First-principles data

[PBEsol] InFeB2O6 (space group R-3), spins 120° spiral: ⟨dNN⟩ = 1.526 angstrom
[r2SCAN] Y6SnSe3S2 (space group C2/m): elastic tensor component C46 = -12.0 GPa
[r2SCAN] BaSr2O3 (space group Immm): barium 5p occupation number per atom = 5.9, normalized first moment of the occupied Ba 5p projected density of states about the VBM = -10.83 eV, oxygen 2p occupation number per atom = 5.4, normalized first moment of the occupied O 2p projected density of states about the VBM = -1.06 eV
[HSE06] Gd6MoO12 (space group R-3): calculated band gap = 3.50 eV
[r2SCAN] silver zinc phosphate (space group P21/c): valence-band separation Ev1 − Ev2 = 0.00 eV
[r2SCAN] Fr2CdFe(CN)6 (space group Fm-3m): m*_DOS (electrons) = 0.58 m_e, effective density of states for electrons at room temperature = 1.1e+19 per cm³, energy separation to the next conduction band = 0.13 eV, hole effective mass = 4.8 m_e, density of states effective mass of holes = 15 m_e, Nv at room temperature = 1.5e+21 per cm³
[r2SCAN+rVV10] Y4GeTe3 (space group I4/mmm): mean atoms-in-molecules (AIM) charge on Y = 1.68 e, mean atoms-in-molecules (AIM) charge on Ge = -2.12 e, mean atoms-in-molecules (AIM) charge on Te = -1.53 e
[r2SCAN] palmierite-type Ba3Nb2O8 (space group R-3m): average electronic dielectric constant = 3.56
[r2SCAN with HSE06 band edges] ordered Mg0.75Cd0.125Zn0.125O (space group P4/mmm), Li-for-Zn substitution (Li_Zn): (0/−) CTL above the VBM = 0.04 eV, (0/−) CTL below the CBM = 2.92 eV
[r2SCAN+rVV10] KAgZnCl5 (space group C2/c): hull distance = 32 meV/atom, cohesive energy = 2.87 eV per atom, density ρ = 3.13 g/cm^3
[SevenNet-0+D3(BJ) (machine-learned potential)] Pb3Zr2HfO9 (space group P3m1): elastic constant C44 = 38.98 GPa, Poisson's ratio (Hill) = 0.322, longitudinal wave velocity of the polycrystalline aggregate = 4.811 km/s, isotropic aggregate VS = 2.463 km/s, elastic Debye temperature θD = 334.9 K
[r2SCAN] HfTi3Al2 (space group P-3m1), Zr substituting for Ti (14-fold site), 5.56% Zr: average DOS within approximately ±0.4 eV of the Fermi level = 0.917 states/eV per atom
[r2SCAN] PtZnSb (space group F-43m): Fermi-level DOS including spin-orbit effects = 0.31 per eV per atom
[r2SCAN] La6Zn2N (space group P21/c): mean atoms-in-molecules (AIM) charge on La = 0.89 e, mean atoms-in-molecules (AIM) charge on Zn = -1.64 e, mean atoms-in-molecules (AIM) charge on N = -1.81 e
[r2SCAN+rVV10] NiGe (011) on top of Ag3PS4 (110) (remark: this method failed a lab check: work of separation): separation work = 0.984 J/m2
[r2SCAN+D3(BJ)-ATM] calcium tellurate (space group P2/c): V/N = 13.0 Å3/atom [experiment: CaTeO4 (Pna21): volume = 16.87 Å³/atom (293 K, diffraction)]